| compound | space group | experiment | functional | result |
|---|---|---|---|---|
| CoPdAg2In | P3m1 | - | hybrid DFT (HSE06) | magnetic moment 0.43 μB per atom |
| Al2CuBa | Cmcm, no. 63 | - | DFT (r2SCAN) | λep 0.43; proportion of the total e-ph coupling strength λ carried by the three lowest-lying branches 22 %; critical temperature for superconductivity 0.44 K; superconducting Tc from anisotropic theory 0.50 K; McMillan superconducting critical temperature 0.53 K; Allen-Dynes superconducting critical temperature 0.54 K |
| Sn2Mg4BaSi | P4/mmm, no. 123 | - | PET-MAD-S 1.6 (machine-learned potential) | frequency of the lowest Γ-point optical mode (negative values denote imaginary frequencies) 59.21 cm⁻¹ |
| cubic Laves phase Mo2Zr | - | volume 18.36 Å³/atom (diffraction) | BLYP | V/N 19.0 Å³ per atom |
| Mo2CdCaO8 | I-4, no. 82 | - | DFT (r2SCAN) | strong-absorption edge at α = 10 × 10⁴ cm⁻¹ 4.081 eV; reflectance at 589 nm 15.82 %; 589 nm refractive index 2.321; extinction coefficient k at 589 nm 0.000; 193 nm refractive index 2.261; extinction coefficient k at 193 nm 0.694 |
| RhHfY | Imma, no. 74 | - | DFT (r2SCAN) | bare conduction-electron plasma energy Ep 3.53 eV; minimum principal-axis bare plasma energy ħω_p,min 3.31 eV; lowest plasmon energy 14.12 eV; solar absorptance at zero transmittance 44 %; light transmittance τv of a 10 nm layer 24 %; energy width ΔE of the hyperbolic window 0.00 eV |
| C21H48N3NaZn | P1 | - | r²SCAN+rVV10 | abs(CQ) for Zn 74.7 MHz; position of the highest-frequency peak in the zinc NQR spectrum 21.8 MHz |
| Al4GaAs4Sb | Imm2, no. 44 | - | DFT (LDA) | effective mass of electrons 0.35 m_0 |